{"formula": "AuSn5As4", "sg": "I4/mmm", "xc": "r2SCAN", "energy above the convex hull [meV/atom]": 37, "cohesive energy [eV per atom]": 3.17, "electronic density of states at the Fermi level N(E_F) [per eV per atom]": 0.40, "bare electronic specific heat coefficient γ [mJ/(mol K²)]": 9.5, "D_calc [g/cc]": 7.66, "E_form (SOC) [eV per atom]": -0.046}
{"formula": "Heusler TiRu2Sn", "sg": "Fm-3m", "xc": "PBEsol", "lowest zone-center optical phonon frequency (negative if imaginary) [cm⁻¹]": 212.3, "average linear thermal expansion coefficient at 300 K [×10⁻⁶ K⁻¹]": 7.137, "mean Gruneisen parameter ⟨γ⟩ (300 K)": 1.916, "Cp (300 K) [J/(mol K)]": 93.92, "third-law entropy at 298.15 K [J/(mol K)]": 115.72}
{"formula": "CHfSiTi", "sg": "Pm", "xc": "PBEsol+DMFT", "Sommerfeld coefficient γ [mJ/(mol K²)]": 3.364}
{"formula": "La2Pd2Zn3", "sg": "C2/m", "xc": "r2SCAN", "energy above the convex hull [meV/atom]": 31, "cohesive energy [eV per atom]": 3.56, "electronic density of states at the Fermi level N(E_F) [per eV per atom]": 0.52, "bare electronic specific heat coefficient γ [mJ/(mol K²)]": 8.54, "D_calc [g/cc]": 7.82}
{"formula": "disodium oxide (Na2O)", "sg": "Fm-3m", "xc": "r2SCAN+U, quasi-harmonic to first order, at constant pressure, with the electrons' part, if any", "C_p(300 K) from r2SCAN+U [J/(mol K)]": 68.7, "experiment": "heat capacity = 68.2 J/(mol K) (C1 type, 298 K)"}
{"formula": "FeGdSb3", "sg": "Pbcm", "xc": "r2SCAN", "energy above the convex hull [meV/atom]": 58, "cohesive energy [eV per atom]": 3.75, "electronic density of states at the Fermi level N(E_F) [per eV per atom]": 0.37, "bare electronic specific heat coefficient γ [mJ/(mol K²)]": 4.40, "D_calc [g/cc]": 7.98, "E_form (SOC) [eV per atom]": -0.482}
{"formula": "BNiV", "sg": "Pnma", "case": "double counting: fixed, bands: pbesol, kelvin: 600", "xc": "PBEsol+DMFT at 600 K with a fixed double counting", "percentage of magnetic-ion-derived states at the poorer edge of the DMFT gap E_g, reported as 0 if E_g is zero or set by a wide band [%]": 0.00, "electronic heat capacity coefficient by DMFT [mJ/(mol K²)]": 1.5}
{"formula": "anti-NiAs-type niobium mononitride (NbN)", "case": "under 10 GPa", "xc": "PET-OMAD-S (machine-learned potential)", "third-law entropy at 298.15 K [J/(mol K)]": 30.38, "experiment": "NbN (phase not stated) at ambient pressure: standard entropy = 8.25 cal/(mol K) (298 K)"}
{"formula": "As2Ca2Mn", "sg": "Cmc2_1", "xc": "r2SCAN", "S_vib at 50 K [J/(mol K)]": 16.0, "S_vib at 100 K [J/(mol K)]": 56.5, "S_vib at 200 K [J/(mol K)]": 125.0, "S_vib at 298 K [J/(mol K)]": 170.5, "S_vib at 600 K [J/(mol K)]": 255.5, "S_vib at 1000 K [J/(mol K)]": 318.5}
{"formula": "glassy Ni-W-Zr (17 at.% W and 16 at.% Zr, balance Ni)", "xc": "r2SCAN", "remark": "a learned potential made the glass; some cells are partly ordered", "density of states N(E_F) [per eV per atom]": 0.81, "bare linear-in-T coefficient of the electronic specific heat [×10⁻⁴ k_B/K per atom]": 2.3}
{"formula": "Al2PrZn2", "sg": "I4/mmm", "xc": "r2SCAN", "S_vib at 50 K [J/(mol K)]": 14.0, "S_vib at 100 K [J/(mol K)]": 51.0, "S_vib at 200 K [J/(mol K)]": 115.0, "S_vib at 298 K [J/(mol K)]": 160.0, "S_vib at 600 K [J/(mol K)]": 244.0, "S_vib at 1000 K [J/(mol K)]": 307.0}
{"formula": "tavorite lithium iron fluorosulphate (LiFe(SO4)F)", "xc": "r2SCAN+U", "heat capacity at 50 K and constant volume [J/(mol K)]": 24.0, "heat capacity at 100 K and constant volume [J/(mol K)]": 61.6, "heat capacity at 200 K and constant volume [J/(mol K)]": 110.4, "heat capacity at 298 K and constant volume [J/(mol K)]": 138.4, "heat capacity at 600 K and constant volume [J/(mol K)]": 176.0, "heat capacity at 1000 K and constant volume [J/(mol K)]": 189.6}
{"formula": "AlAsInP", "sg": "R3m", "xc": "PBEsol", "lowest zone-center optical phonon frequency (negative if imaginary) [cm⁻¹]": 59.80, "average linear thermal expansion coefficient at 300 K [×10⁻⁶ K⁻¹]": 4.491, "mean Gruneisen parameter ⟨γ⟩ (300 K)": 0.606, "Cp (300 K) [J/(mol K)]": 89.52, "third-law entropy at 298.15 K [J/(mol K)]": 118.80}
{"formula": "Nb3S8Ta", "sg": "R-3m", "xc": "r2SCAN+rVV10", "energy above the convex hull [meV/atom]": 43, "cohesive energy [eV per atom]": 5.62, "electronic density of states at the Fermi level N(E_F) [per eV per atom]": 0.58, "bare electronic specific heat coefficient γ [mJ/(mol K²)]": 16.4, "D_calc [g/cc]": 4.96, "E_form (SOC) [eV per atom]": -1.177}
{"formula": "calcium hydride bromide (CaHBr)", "sg": "P4/nmm", "xc": "r2SCAN+rVV10", "heat capacity at 50 K and constant volume [J/(mol K)]": 18.3, "heat capacity at 100 K and constant volume [J/(mol K)]": 35.7, "heat capacity at 200 K and constant volume [J/(mol K)]": 46.8, "heat capacity at 298 K and constant volume [J/(mol K)]": 53.4, "heat capacity at 600 K and constant volume [J/(mol K)]": 65.7, "heat capacity at 1000 K and constant volume [J/(mol K)]": 71.1}
{"formula": "Na3MnPu2S6", "sg": "C2/m", "xc": "r2SCAN", "energy above the convex hull [meV/atom]": 12, "cohesive energy [eV per atom]": 4.22, "electronic density of states at the Fermi level N(E_F) [per eV per atom]": 0.50, "bare electronic specific heat coefficient γ [mJ/(mol K²)]": 14.2, "D_calc [g/cc]": 5.01, "E_form (SOC) [eV per atom]": -1.672}
{"formula": "BiFMg2Se3", "sg": "P2_1/c", "xc": "PET-MAD, harmonic, at constant volume, on a structure that the potential relaxed and DFT didn't", "lattice specific heat C_v at 298 K (harmonic phonons, ML potential) [J/(mol K)]": 163.8}
{"formula": "CoRh3Sc2Sn2", "sg": "Fmmm", "case": "uniaxial strain ε = +1.5% along [100]", "xc": "PBEsol+DMFT", "Sommerfeld coefficient γ [mJ/(mol K²)]": 12.128}
{"formula": "FeCo4Ni2", "sg": "Cm", "xc": "PBEsol+DMFT", "Sommerfeld coefficient γ [mJ/(mol K²)]": 98.56}
{"formula": "Pt3V", "sg": "P6_3/mmc", "xc": "PBEsol+DMFT", "Sommerfeld coefficient γ [mJ/(mol K²)]": 23.144}
{"formula": "Al3NiTi", "sg": "P3m1", "xc": "PBEsol+DMFT", "Sommerfeld coefficient γ [mJ/(mol K²)]": 10.970}
{"formula": "SrLaCo2Si2", "sg": "P4mm", "xc": "r2SCAN", "energy above the convex hull [meV/atom]": 43, "cohesive energy [eV per atom]": 4.59, "electronic density of states at the Fermi level N(E_F) [per eV per atom]": 0.63, "bare electronic specific heat coefficient γ [mJ/(mol K²)]": 8.88, "D_calc [g/cc]": 4.98}
{"formula": "Cu2Ho2In", "sg": "P4/mbm", "xc": "r2SCAN", "heat capacity at constant pressure (T = 300 K) [J/(mol K)]": 126.5, "specific heat capacity at 300 K [J/g·K]": 0.221, "molar electronic heat capacity C_e [J/(mol K)]": 2.5}
{"formula": "LaCuCmO4", "sg": "I4mm", "xc": "r2SCAN", "energy above the convex hull [meV/atom]": 2, "cohesive energy [eV per atom]": 6.08, "electronic density of states at the Fermi level N(E_F) [per eV per atom]": 0.23, "bare electronic specific heat coefficient γ [×10⁻⁴ k_B/K per atom]": 0.66, "D_calc [g/cc]": 8.82, "total magnetic moment [μB per formula unit]": 0.00}
{"formula": "tetragonal zircon BiVO4", "sg": "I41/amd", "xc": "r2SCAN", "average linear thermal expansion coefficient at 300 K [×10⁻⁶ K⁻¹]": 8.364, "CTE perpendicular to c at 300 K [×10⁻⁶ K⁻¹]": 5.775, "linear expansion coefficient α_∥c at 300 K [×10⁻⁶ K⁻¹]": 13.54, "mean Gruneisen parameter ⟨γ⟩ (300 K)": 1.375, "Cp (300 K) [J/(mol K)]": 116.70, "third-law entropy at 298.15 K [J/(mol K)]": 143.10, "experiment": "BiVO4 (monoclinic, C2/c): linear thermal expansion coefficient = 4.664 10⁻⁶/K (ceramic, 298 to 508 K, dilatometry)"}
{"formula": "CoGa5La", "sg": "P4/mmm", "xc": "r2SCAN", "energy above the convex hull [meV/atom]": 88, "cohesive energy [eV per atom]": 3.65, "electronic density of states at the Fermi level N(E_F) [per eV per atom]": 0.32, "bare electronic specific heat coefficient γ [mJ/(mol K²)]": 5.32, "D_calc [g/cc]": 7.01}
{"formula": "byströmite (magnesium antimonate) (MgSb2O6)", "xc": "r2SCAN", "S_vib at 50 K [J/(mol K)]": 4.5, "S_vib at 100 K [J/(mol K)]": 25.2, "S_vib at 200 K [J/(mol K)]": 82.8, "S_vib at 298 K [J/(mol K)]": 138.6, "S_vib at 600 K [J/(mol K)]": 267.3, "S_vib at 1000 K [J/(mol K)]": 375.3, "experiment": "standard entropy = 139.3 J/(mol K) (bystromite (tetragonal), powder, 298 K, relaxation calorimetry)"}
{"formula": "B4Ta3Ti", "sg": "Pmm2", "xc": "PBEsol+DMFT", "Sommerfeld coefficient γ [mJ/(mol K²)]": 4.272}
{"formula": "V2Sn2S5Se3", "sg": "Pm", "xc": "PBEsol+DMFT", "Sommerfeld coefficient γ [mJ/(mol K²)]": 36.26}
{"formula": "amorphous In79Mg21 oxide", "xc": "r2SCAN+rVV10", "remark": "a learned potential made the glass", "S_vib at T = 300 K [k_B per atom]": 2.57, "energy of zero-point motion [meV/atom]": 61.6}
{"formula": "Ag2Zn3", "sg": "C2/m", "xc": "r2SCAN", "energy above the convex hull [meV/atom]": 27, "cohesive energy [eV per atom]": 2.05, "electronic density of states at the Fermi level N(E_F) [per eV per atom]": 0.21, "bare electronic specific heat coefficient γ [mJ/(mol K²)]": 2.50, "D_calc [g/cc]": 8.99}
{"formula": "Ge2Ni3", "sg": "Pnma", "xc": "a learned potential, harmonic, on a structure that the potential relaxed and DFT didn't", "first phononic band gap edge ratio from a machine-learned interatomic potential (upper/lower, 1 when there is no gap)": 1, "ZPE (MLIP) [meV/atom]": 34.4, "vibrational entropy at 298 K from a machine-learning potential [J/(mol K)]": 155.0}